Calculated properties

At the r2SCANh level, C35Si37 (P3m1) shows a calculated E_gap of 2.57 eV.
At the HSE06 hybrid DFT level, tetragonal MoNd2O6 (I41/acd) (remark: 4f levels left out) shows a calculated E_gap of 3.85 eV.
According to DFT-LDA, manganese disulfide (P-3m1) (biaxially strained by +1.2% in the (0001) plane) has a calculated E_gap of 0.00 eV. In experiments on unstrained MnS2 (Pa-3), the band gap is 2.0 eV (approximate value quoted from Zhou et al.).
According to HSE06 hybrid DFT, the barium gadolinium oxide Ba3Gd4O9 (R32) has a calculated E_gap of 4.60 eV.
At the r2SCAN meta-GGA level, YTiCu6 intermetallic (Pmm2) shows a calculated E_gap of 0.00 eV.
According to HSEsol+SOC, BaCaMg intermetallic (P4/nmm) has a calculated E_gap of 0.00 eV.
According to HSE06 hybrid DFT, GeIn2STe2 (P3m1) has a calculated E_gap of 0.00 eV.
According to HSE06 hybrid DFT, GdDySe2I2 (Pmm2) (remark: 4f levels left out) has a calculated E_gap of 3.05 eV.
At the r2SCAN meta-GGA level, the lanthanum aluminum germanide La3AlGe (Fmmm) shows a calculated E_gap of 0.00 eV.
At the r2SCAN meta-GGA level, NiCu2In4 intermetallic (R-3m) (biaxially strained by +1% in the (0001) plane) shows a calculated E_gap of 0.00 eV.
According to r2SCAN+rVV10, C12H9Cl3N2Sn (P-1) has a calculated E_gap of 1.85 eV.
According to rev-vdW-DF2, AuAgBr5 (C2/m) (+1.6% biaxial strain in the (100) plane, other dimensions held) has a calculated E_gap of 0.00 eV.
According to r2SCAN meta-GGA, TiTcBe4 intermetallic (F-43m) has a calculated E_gap of 0.00 eV.
According to HISS+SOC, the barium rhodium gallium arsenide BaRh2GaAs (I4mm) has a calculated E_gap of 0.00 eV.
According to HSE06 hybrid DFT, B1 rubidium iodide has a calculated E_gap of 4.79 eV. In experiments on RbI (Fm-3m), the band gap is 6.1 eV (rocksalt).
According to r2SCAN meta-GGA, SrMgAl3 intermetallic (I-4m2) has a calculated E_gap of 0.00 eV.
At the HSE06 hybrid DFT level, the nickel plutonium oxide Ni2PuO6 (Pnnm) shows a calculated E_gap of 0.00 eV.
At the SG4 level, Sc6PdAuIn4 (I4/mmm) shows a calculated E_gap of 0.00 eV.
At the HSE06 hybrid DFT level, Rb2YbMgBi2 (P-4m2) shows a calculated E_gap of 1.05 eV.
According to HSE06 hybrid DFT, delta-magnesium borohydride has a calculated E_gap of 6.70 eV.
At the r2SCAN meta-GGA level, the barium aluminum oxide Ba3AlO5 (I4/mcm) shows a calculated E_gap of 0.00 eV.
According to OFR2, Ag2GeNiSe4 (I-4) (spin-polarized, FM) has a calculated E_gap of 0.00 eV.
According to DFT (PBEsol), C2Cr2HfN2Ta (C2/m) has a calculated E_gap of 0.00 eV.
According to HSE06 hybrid DFT, YMnInSe3 (P21/m) has a calculated E_gap of 1.66 eV.